Compound; Symmetry; System; Theory; Remark; Result; experimental value
HfTa5Mn6; Cmmm; (010) surface, 6.5 Å film; PBEsol+DMFT; -; electronic specific heat coefficient Cel/T 58.15 mJ/(mol K²); -
calcium gallium sulfide (CaGa2S4); Fddd, No. 70; -; r²SCAN; -; "entropy of lattice vibrations at 50 K 18.2 J/(mol K); entropy of lattice vibrations at 100 K 61.6 J/(mol K); entropy of lattice vibrations at 200 K 142.1 J/(mol K); entropy of lattice vibrations at 298 K 201.6 J/(mol K); entropy of lattice vibrations at 600 K 317.1 J/(mol K); entropy of lattice vibrations at 1000 K 404.6 J/(mol K)"; -
K2TlTe2; Ibam, No. 72; -; r2SCAN+rVV10; -; "energy above the convex hull 65 meV per atom; cohesive energy of the solid 2.66 eV/atom; density of states at the Fermi level 0.36 per eV per atom; γ_bare 4.20 mJ/(mol K²); density ρ 4.48 g/cm³; formation energy with SOC -0.810 eV/atom"; -
zirconium(IV) telluride (ZrTe2); P6_3mc, No. 186; -; r2SCAN+rVV10; -; "energy above the convex hull 9 meV per atom; cohesive energy of the solid 4.71 eV/atom; density of states at the Fermi level 0.22 per eV per atom; γ_bare 1.53 mJ/(mol K²); density ρ 6.06 g/cm³; formation energy with SOC -1.044 eV/atom"; ZrTe2 (P-3m1): cohesive energy = 4.58 eV per atom (heats of formation), density = 6.38 g/cm³, formation enthalpy = -294.1 kJ/mol (powder, 298.15 K, fluorine combustion calorimetry)
Ag14ZnGe; Amm2; -; r²SCAN; -; "energy above the convex hull 42 meV per atom; cohesive energy of the solid 2.81 eV/atom; density of states at the Fermi level 0.30 per eV per atom; γ_bare 11.2 mJ/(mol K²); density ρ 9.99 g/cm³"; -
ZnAs2O4; P21/c; -; r2SCAN+rVV10; -; "entropy of lattice vibrations at 50 K 16.8 J/(mol K); entropy of lattice vibrations at 100 K 49.0 J/(mol K); entropy of lattice vibrations at 200 K 108.5 J/(mol K); entropy of lattice vibrations at 298 K 156.8 J/(mol K); entropy of lattice vibrations at 600 K 261.8 J/(mol K); entropy of lattice vibrations at 1000 K 346.5 J/(mol K)"; -
MgMn3Pd4; Fmmm, No. 69; -; r²SCAN; -; "energy above the convex hull 21 meV per atom; cohesive energy of the solid 4.04 eV/atom; density of states at the Fermi level 0.17 per eV per atom; γ_bare 3.20 mJ/(mol K²); density ρ 8.52 g/cm³"; -
tantalum mononitride (TaN); I4_1md, No. 109; -; r²SCAN; -; "entropy of lattice vibrations at 50 K 1.2 J/(mol K); entropy of lattice vibrations at 100 K 6.8 J/(mol K); entropy of lattice vibrations at 200 K 21.4 J/(mol K); entropy of lattice vibrations at 298 K 34.6 J/(mol K); entropy of lattice vibrations at 600 K 64.0 J/(mol K); entropy of lattice vibrations at 1000 K 88.2 J/(mol K)"; TaN (phase not stated): standard entropy = 41.8 J/(mol K) (single crystal, 298 K)
NbNiCuIn; F-43m, No. 216; -; r²SCAN; -; "energy above the convex hull 92 meV per atom; cohesive energy of the solid 4.43 eV/atom; density of states at the Fermi level 0.54 per eV per atom; γ_bare 5.12 mJ/(mol K²); density ρ 9.22 g/cm³"; -
CaSnO2S; P4mm, No. 99; -; r²SCAN; -; "CV at 50 K 16.0 J/(mol K); CV at 100 K 47.5 J/(mol K); CV at 200 K 86.0 J/(mol K); CV at 298 K 103.0 J/(mol K); CV at 600 K 118.5 J/(mol K); CV at 1000 K 122.5 J/(mol K)"; -
Ni2TaAl3; Cmmm, No. 65; -; PBEsol+DMFT; -; electronic specific heat coefficient Cel/T 8.478 mJ/(mol K²); -
La2SbO; P4/nmm, No. 129; -; r2SCAN+rVV10; -; "energy above the convex hull 7 meV per atom; cohesive energy of the solid 5.89 eV/atom; density of states at the Fermi level 0.53 per eV per atom; γ_bare 4.96 mJ/(mol K²); density ρ 6.72 g/cm³; formation energy with SOC -2.366 eV/atom"; -
BaNi2Si2; P4/nmm, No. 129; -; r²SCAN; -; "energy above the convex hull 144 meV per atom; cohesive energy of the solid 4.59 eV/atom; density of states at the Fermi level 0.47 per eV per atom; γ_bare 5.50 mJ/(mol K²); density ρ 5.38 g/cm³"; -
TaRh; P4/nmm, No. 129; -; r²SCAN; -; "lowest zone-center optical phonon frequency (negative if imaginary) 117.6 cm⁻¹; direction-averaged CLTE at 300 K 7.128 ppm/K; Grüneisen parameter at 300 K 1.916; heat capacity at 300 K under constant pressure 49.76 J/(mol K); entropy at 298.15 K 76.80 J/(mol K)"; -
VNi2Al5; I4/mmm; -; r²SCAN; -; "energy above the convex hull 51 meV per atom; cohesive energy of the solid 4.46 eV/atom; density of states at the Fermi level 0.36 per eV per atom; γ_bare 6.72 mJ/(mol K²); density ρ 4.76 g/cm³"; -
MgNbNi2; P4/mmm, No. 123; -; r²SCAN; -; "energy above the convex hull 75 meV per atom; cohesive energy of the solid 4.49 eV/atom; density of states at the Fermi level 0.60 per eV per atom; γ_bare 5.68 mJ/(mol K²); density ρ 7.03 g/cm³"; -
GeSi7; Amm2; -; PET-OMAD-S (machine-learned potential); -; "lowest zone-center optical phonon frequency (negative if imaginary) 80.54 cm⁻¹; direction-averaged CLTE at 300 K 2.250 ppm/K; Grüneisen parameter at 300 K 0.344; heat capacity at 300 K under constant pressure 163.92 J/(mol K); entropy at 298.15 K 173.52 J/(mol K)"; -
SrCa2Zn2In2; R-3m, No. 166; -; r²SCAN; -; "energy above the convex hull 52 meV per atom; cohesive energy of the solid 2.37 eV/atom; density of states at the Fermi level 0.33 per eV per atom; γ_bare 5.46 mJ/(mol K²); density ρ 4.42 g/cm³"; -
FeSbO4; Cmmm; -; r2SCAN+U, quasi-harmonic to first order, at constant pressure, with the electrons' part, if any; -; isobaric heat capacity Cp at 300 K from r2SCAN with a Hubbard U correction 111.0 J/(mol K); -
amorphous Si88H12 at 2.099 g/cm³; -; -; r2SCAN+rVV10; a learned potential made the glass; "S_vib(300 K) 2.31 k_B per atom; ZPE 75.3 meV per atom"; -
CuIn5Se4S4; P-42m, No. 111; -; r2SCAN+rVV10; -; "entropy of lattice vibrations at 50 K 85 J/(mol K); entropy of lattice vibrations at 100 K 207 J/(mol K); entropy of lattice vibrations at 200 K 393 J/(mol K); entropy of lattice vibrations at 298 K 519 J/(mol K); entropy of lattice vibrations at 600 K 755 J/(mol K); entropy of lattice vibrations at 1000 K 931 J/(mol K)"; -
CeTi4S8; R-3m, No. 166; -; r²SCAN; -; "energy above the convex hull 9 meV per atom; cohesive energy of the solid 5.31 eV/atom; density of states at the Fermi level 0.60 per eV per atom; γ_bare 18.3 mJ/(mol K²); density ρ 3.55 g/cm³"; -
Ca2Cu5Zn12; R-3m, No. 166; -; r²SCAN; -; "energy above the convex hull 3 meV per atom; cohesive energy of the solid 2.38 eV/atom; density of states at the Fermi level 0.30 per eV per atom; γ_bare 13.3 mJ/(mol K²); density ρ 6.88 g/cm³"; -
NiCu2Sn; Amm2, No. 38; -; PBEsol+DMFT; -; electronic specific heat coefficient Cel/T 4.676 mJ/(mol K²); -